Calculated properties

Calculations on BaAg3 (R-3m) with r2SCAN meta-GGA yield a single-crystal elastic constant C11 of 85.4 GPa, a single-crystal elastic constant C12 of 40.5 GPa, a single-crystal elastic constant C13 of 21.3 GPa, a single-crystal elastic constant C33 of 57.7 GPa, a single-crystal elastic constant C44 of 13.7 GPa and a single-crystal elastic constant C14 of 7.4 GPa.

Calculations on β-lutetium pyrosilicate (under 3 GPa) with GGA-PBEsol yield a calculated lowest direct bandgap of 4.696 eV. When Lu2Si2O7 (C2/m) at ambient pressure is measured, the optical gap is 7.15 eV (10 K, exciton peak in synchrotron VUV luminescence excitation).

Calculations on the MgB4(101)/AlSb(110) interface with r2SCAN+rVV10 yield an interfacial work of separation of 1.32 J m⁻², a minimum distance across the interface d_min of 2.08 Å and an interface dipole Δ of -1.60 eV.

With HSE06 hybrid DFT, we obtain for the Zn2TeSe (112) surface (P-4m2) (outermost layer Zn2TeSe, subsurface Zn2TeSe, from the bulk band edges) an E_vac − E_VBM of 5.81 eV.

Calculations on ZrTiCo (P4/nmm) with r2SCAN meta-GGA yield a R(450 nm) of 55 %, a R(550 nm) of 50 %, a R(633 nm) of 55 % and a R(650 nm) of 54 %.

Calculations on Nb12RhSn3 (Pmmm) with r2SCAN meta-GGA yield a volume of 18.2 Å³/atom.

Calculations on Sc6Pt5 (Immm) with r2SCAN meta-GGA yield a bulk modulus of 125 GPa.

Calculations on barium zincate (Cmcm) with r2SCAN meta-GGA yield a mass density of 6.291 g cm⁻³, a mean distance to the closest neighbouring atom of 2.172 Å, a lattice constant a of 3.478 Å, a b of 11.99 Å, a c of 5.945 Å and an average distance from Ba to its 7 nearest neighbors of 2.806 Å.

Calculations on a-Si0.68Ge0.2B0.12O1.94 with r2SCAN meta-GGA (remark: a learned potential made the glass) yield a total dielectric constant (electronic + ionic) of 4.000.

Calculations on the 3C-SiC–a-Ti0.6Zr0.4O2 interface with r2SCAN with hybrid band edges (remark: a learned potential made the glass; this method failed its lab check) yield a conduction-band offset ΔEc (barrier for electrons) of 1.123 eV and a valence-band offset ΔEv (barrier for holes) of 1.625 eV.

With r2SCAN with HSE06 band edges, we obtain for the point defect V_Si in thortveitite-type yttrium pyrosilicate (under the most favorable growth conditions for the defect) (remark: further charges may be stable) a formation energy in the +1 charge state with the Fermi level at the valence band maximum of 4.39 eV, a formation energy in the 0 charge state with the Fermi level at the valence band maximum of 6.86 eV, a formation energy in the -1 charge state with the Fermi level at the valence band maximum of 9.62 eV, a formation energy in the -2 charge state with the Fermi level at the valence band maximum of 12.63 eV, a formation energy in the -3 charge state with the Fermi level at the valence band maximum of 16.30 eV and a formation energy in the -4 charge state with the Fermi level at the valence band maximum of 19.81 eV.

Calculations on C15H10Cl3NO2 (P-1) with r2SCAN+rVV10 yield an electron effective mass of 16.00 m_0.